silicon diselenide in C2, monoclinic
functional: r2SCAN
volume: 32.9 Å³/atom
experiment: SiSe2 (Ibam): volume 28.28 Å³/atom (diffraction)

TlKGeSe3 in C2/m, monoclinic
functional: r2SCAN+rVV10 shifted to the HSE06 gap
refractive index at long wavelengths: 2.54
electronic permittivity: 6.47
refractive index at 589 nm: 2.91
birefringence at long wavelengths: 0.194
birefringence at 589 nm: 0.251
onset of direct absorption at 1 per μm: 2.27 eV

Sn4Ni2Sr3 in C2/m, monoclinic
functional: r2SCAN
remark: metallic, and in good metals electrons carry most of the heat
bulk over shear modulus: 1.92
longitudinal sound speed: 3.78 km/s
transverse sound speed: 2.10 km/s
mean sound speed: 2.34 km/s
Debye temperature: 233 K
minimum lattice thermal conductivity: 0.50 W/(m K)

HgBaI4 in I4_1/amd, tetragonal
functional: r2SCAN+rVV10
volume: 49.3 Å³/atom

Sr5CaBi4 in C2/m
functional: r2SCAN+rVV10
electrons per atom (filled shells, Bi 6s): 1.8
band centre from the Fermi level (filled shells, Bi 6s): -10.71 eV
electrons per atom (filled shells, Bi 6p): 4.9
band centre from the Fermi level (filled shells, Bi 6p): -2.17 eV

La6Al2SiS14 in P3
functional: r2SCAN
electron density of states mass: 1.6 m_e
effective density of conduction states at 300 K: 4.9e+19 per cm³
distance to the next conduction band: 0.38 eV
hole mass: 0.94 m_e
hole density of states mass: 1.2 m_e
effective density of valence states at 300 K: 3.4e+19 per cm³

BiNa2Cs4Sb in P-6m2, hexagonal
functional: r2SCAN+rVV10
electrons per atom (filled shells, Cs 5p): 6.0
band centre from the valence band top (filled shells, Cs 5p): -9.64 eV
electrons per atom (filled shells, Bi 6s): 1.8
band centre from the valence band top (filled shells, Bi 6s): -8.89 eV
electrons per atom (filled shells, Bi 6p): 4.7
band centre from the valence band top (filled shells, Bi 6p): -0.34 eV

NiLaGe in P4/nmm, tetragonal
functional: PBEsol
lowest optical phonon at the zone centre (negative if imaginary): 35.16 cm⁻¹

strontium niobium oxynitride in I4cm, tetragonal
functional: r2SCAN
hole mass (in the ab plane): 12 m_e
hole mass (along c): 0.19 m_e

Mo2VC2 in R-3m, rhombohedral
functional: r2SCAN
density: 8.04 g/cm³
energy above competing phases: 78 meV/atom
cohesive energy: 6.48 eV/atom
states at Fermi level: 0.51 per eV per atom

Bi6ZrO16P2 in C2, monoclinic
functional: r2SCAN
remark: signs depend on the cell's orientation
second-harmonic coefficient (d22): -1.45 pm/V
second-harmonic coefficient (d16): -0.86 pm/V
second-harmonic coefficient (d23): -0.55 pm/V
second-harmonic coefficient (d14): 0.02 pm/V

Ag2Pd7Ca3 in R-3m, rhombohedral
functional: r2SCAN
resistivity times mean free path along worst axis: 30.0 ×10⁻¹⁶ Ω m²

Bi2WTi4 in I4/mcm, tetragonal
functional: r2SCAN
electrons per atom (filled shells, Bi 6p): 3.8
band centre from the Fermi level (filled shells, Bi 6p): -2.81 eV

SnTiAg2S4 in Pmn2_1, orthorhombic
functional: r2SCAN
electrons per atom (filled shells, Sn 5p): 1.6
electrons per atom (filled shells, S 3p): 4.8
band centre from the valence band top (filled shells, S 3p): -2.91 eV

In7AlP8 in F-43m, Fe on In's site, site 4a at 0 0 0, in the growth that favours it most
functional: r2SCAN+rVV10 with HSE06 band edges
formation energy with Fermi level in mid gap: 1.46 eV

BaSr2Zn2Si2 in R-3m
functional: r2SCAN+rVV10
field gradient Vzz (Ba): -6.90 ×10²¹ V/m²
field gradient's asymmetry (Ba): 0.00
quadrupole coupling size (Ba): 39.4 MHz
highest NQR line (Ba): 19.7 MHz
field gradient Vzz (Sr): -1.30 ×10²¹ V/m²
field gradient's asymmetry (Sr): 0.00

Na5InO4 in Pbca
functional: r2SCAN
energy above hull: 0.0 meV/atom
cohesive energy: 3.48 eV/atom
density: 3.24 g/cm³

zinc arsenide in P4_2/nmc, tetragonal
functional: RPBE
lattice constant a: 8.544 Å
lattice constant c: 12.051 Å
experiment: a = 8.316, c = 11.76 Å (Zn3P2 type)

EuAg2SiS4 in I222
functional: r2SCAN
volume: 21.6 Å³/atom

Ag5Y in F-43m, cubic
functional: r2SCAN
elastic constant (C11): 128 GPa
elastic constant (C12): 76.6 GPa
elastic constant (C44): 31.7 GPa

lithium pyrophosphate in P2_1/c, monoclinic
functional: HSE06
calculated least direct gap: 7.81 eV
calculated band gap with spin-orbit coupling: 7.74 eV

Ni3SiO5 in Pnma, orthorhombic
functional: r2SCAN+U
formation energy: -1.81 eV/atom

Sn6NiHo2 in Cmmm, orthorhombic
functional: r2SCAN
volume: 23.9 Å³/atom

LaRh4In in F-43m
functional: HSE06
calculated band gap: 0.00 eV

ZnSmPmLi in P4mm, tetragonal
functional: r2SCAN
remark: 4f levels left out
calculated band gap: 0.00 eV

Bi6Y5Ba in C2/m, monoclinic
functional: r2SCAN+rVV10
elastic constant (C46): 19.0 GPa

ZnBa2SbP in P2_1/m, monoclinic
functional: r2SCAN+SOC
remark: The undoped crystal's own electrons and holes change the coefficient by 10 μV/K or more up to 10¹⁸ per cm³ at 600 K and up to 10¹⁹ at 900 K, and the second set's often at heavier doping and lower temperature too. Those values hang on the gap, and on giving electrons and holes the same relaxation time. r2SCAN usually makes a gap too narrow. HSE06 gives these bands a gap of 0.92 eV
undoped conductivity over relaxation time (best conducting, 600 K): 0.040 ×10¹⁸ per Ω m s
undoped conductivity over relaxation time (best conducting, 900 K): 0.55 ×10¹⁸ per Ω m s
undoped conductivity over relaxation time (second, 600 K): 0.011 ×10¹⁸ per Ω m s
undoped conductivity over relaxation time (second, 900 K): 0.15 ×10¹⁸ per Ω m s
undoped conductivity over relaxation time (third, 600 K): 0.0068 ×10¹⁸ per Ω m s
undoped conductivity over relaxation time (third, 900 K): 0.082 ×10¹⁸ per Ω m s

CsK3H4 in I4/mmm, +0.8% biaxial strain in the (001) plane
functional: HISS
calculated smallest direct gap: 3.974 eV

PtSi(101) [Pnma] on YScO3(100) [Pnma]
functional: r2SCAN+rVV10
shortest distance across: 1.68 Å
interface dipole: 1.44 eV

ordered YGe0.5Si0.5 in Amm2, orthorhombic
functional: r2SCAN
field gradient Vzz (Ge): -8.53 ×10²¹ V/m²
field gradient's asymmetry (Ge): 0.33
quadrupole coupling size (Ge): 40.4 MHz
highest NQR line (Ge): 6.68 MHz
field gradient Vzz (Si): -3.45 ×10²¹ V/m²
field gradient's asymmetry (Si): 0.39

TlAg2O4 in I4_1/a, tetragonal
functional: PBEsol
volume: 12.6 Å³/atom

Cu3Rh(100) surface in I4/mmm, tetragonal, film 3.7 angstroms in thickness
functional: r2SCAN
mean distance to the nearest neighbour: 2.488 Å
distance between the film's outermost nuclei: 1.877 Å
shortest distance between two atoms: 2.482 Å